According to HSE, a (110) thin film of PdCuZnAl (about 11 Å thick, with Ga for the outermost Al) has a work function of 4.74 eV.
According to r²SCAN, LaMg<sub>7</sub>Zn<sub>5</sub> [Imm2] has an absorption of a small sphere in water (400 to 700 nm) of 10 μm²/μm³ and an absorption of a small sphere in water (700 to 1350 nm) of 2.5 μm²/μm³.
At the r²SCAN level, La<sub>3</sub>Ru<sub>3</sub>Zn<sub>8</sub> [Immm] shows a states at the Fermi level of 0.51 per eV per atom.
At the r²SCAN level, La<sub>2</sub>RuPd<sub>3</sub>Ge<sub>4</sub> [P-4m2] shows a colour CIELAB (L*) of 77, a colour CIELAB (a*) of 2, a colour CIELAB (b*) of 5 and a colour CIELAB (C*) of 5.
At the r²SCAN level, Nb<sub>3</sub>CuAu<sub>2</sub>Zn<sub>6</sub> [Cmmm] (-3.6% uniaxial strain along [010]) shows a lattice constant a of 4.080 Å, a lattice constant b of 11.62 Å, a lattice constant c of 7.690 Å, a density of 10.28 g/cm³, a mean distance to the nearest neighbour of 2.665 Å and a shortest distance from Cu to its first shell of neighbours of 2.632 Å.
At the GGA-PBEsol level, LaOsGe<sub>3</sub> [I4mm] shows a phonon-limited resistivity at 300 K of 29.4 μΩ cm.
According to r²SCAN, Sc2Zn2Ge3 [C2/m] has a volume of 18.4 Å³ per atom.
According to r²SCAN+rVV10, NaCl-type KI has a bulk over shear modulus of 1.95, a longitudinal sound speed of 2.71 km/s, a transverse sound speed of 1.50 km/s, a mean sound speed of 1.67 km/s, a Debye temperature of 142 K and a minimum lattice thermal conductivity of 0.26 W/(m K). Experimentally, KI (Fm-3m) has a longitudinal speed of sound of 2.623 km/s, a transverse speed of sound of 1.375 km/s (rock salt, single crystal, 300 K, Hill average of single-crystal constants, ultrasonic pulse) and a Debye temperature of 131 K (calorimetric, limit T to 0 K).
According to r²SCAN shifted to the HSE06 gap, Li<sub>7</sub>Nb<sub>8</sub>O<sub>24</sub> [P1] has a refractive index at 589 nm (at 32° from c) of 2.23, a refractive index at 589 nm (at 12° from a) of 2.29 and a refractive index at 589 nm (at 15° from b) of 2.51.
At the HSE06 with spin–orbit coupling level, holes in ZrGe<sub>2</sub>F<sub>8</sub> [C2/m] shows a highest power factor over relaxation time (300 K) of 18 ×10¹⁰ W/(m K² s), a highest power factor over relaxation time (600 K) of 28 ×10¹⁰ W/(m K² s) and a highest power factor over relaxation time (900 K) of 30 ×10¹⁰ W/(m K² s).
At the r²SCAN level, La<sub>12</sub>MgSi<sub>5</sub> [Immm] shows a mean Bader charge (La) of 0.79 e, a mean Bader charge (Mg) of -1.21 e and a mean Bader charge (Si) of -1.66 e.
According to GGA-PBEsol, Nb6Cr [C2/m] (+0.5% uniaxial strain along [100]) (remark: without LO-TO splitting) has a highest zone-center phonon of 235 cm⁻¹.
At the DD-RSH-CAM level, an O vacancy (V<sub>O</sub>) in Li<sub>2</sub>HPO<sub>3</sub>·H<sub>2</sub>O [P2<sub>1</sub>/c] shows a transition level above valence band (+2/0) of 4.80 eV, a transition level below conduction band (+2/0) of 6.05 eV, a transition level above valence band (0/-2) of 8.04 eV and a transition level below conduction band (0/-2) of 2.81 eV.
According to r²SCAN, InPS<sub>2</sub>Se<sub>2</sub> [P1] has a formation energy of -0.44 eV per atom.
At the r²SCAN level, In2NbO5 [P2/c] shows a formation energy of -2.19 eV per atom.
At the r²SCAN level, BaPt<sub>3</sub>AuGa [P-6m2] shows an electrons per atom (filled shells, Ga 4s) of 1.4, a band centre from the Fermi level (filled shells, Ga 4s) of -6.84 eV, an electrons per atom (filled shells, Ga 4p) of 2.3 and a band centre from the Fermi level (filled shells, Ga 4p) of -3.90 eV.
At the r²SCAN level, Fe<sub>7</sub>Co<sub>2</sub> [P-3m1] shows an energy of the cheapest swap of two unlike atoms of -0.14 eV.
According to r²SCAN and r²SCAN+rVV10, PdBr2 [C2/c] has an electronic permittivity of 5.94, an ionic permittivity of 0.34, a refractive index of 2.44, a birefringence of 0.900, a reflectance below the gap of 0.175 and an electronic polarisability of 11.9 Å³ per formula unit.
At the r²SCAN+rVV10 level, NaPH2Se2 [C2/m] shows a formation energy of -0.43 eV per atom.
According to PET-MAD-S 1.6 (machine-learned potential), BaSrAg<sub>2</sub>Te<sub>2</sub>F<sub>2</sub> [P4mm] has an elastic constant C44 of 25.44 GPa, a Poisson's ratio (Hill average) of 0.301, a longitudinal speed of sound in a polycrystal of 3.509 km/s, a transverse speed of sound in a polycrystal of 1.873 km/s and an elastic Debye temperature of 216.1 K.
According to r²SCAN+rVV10, C<sub>13</sub>H<sub>18</sub>N<sub>2</sub>O [P2<sub>1</sub>] has an electrons per atom (filled shells, N 2p) of 3.5 and a band centre from the valence band top (filled shells, N 2p) of -4.85 eV.
According to GGA-PBEsol, Mg<sub>3</sub>Pd<sub>6</sub>Ag<sub>2</sub>Au [C2/m] (+1.6% biaxial strain in the (001) plane) has a lowest optical phonon at the zone centre (negative if imaginary) of 57.14 cm⁻¹.
According to r²SCAN+U, a neutral O vacancy (Vac<sub>O</sub>) in sillenite-type Bi<sub>12</sub>VO<sub>20</sub> (site 24f at 0.01 0.37 0.25, O-rich) has a unrelaxed formation energy of 3.66 eV and a change of net moment of 0.0 μB.
According to r²SCAN, MgIrB [P6222] has a reflectance (450 nm) of 47 %, a reflectance (550 nm) of 48 %, a reflectance (633 nm) of 46 % and a reflectance (650 nm) of 45 %.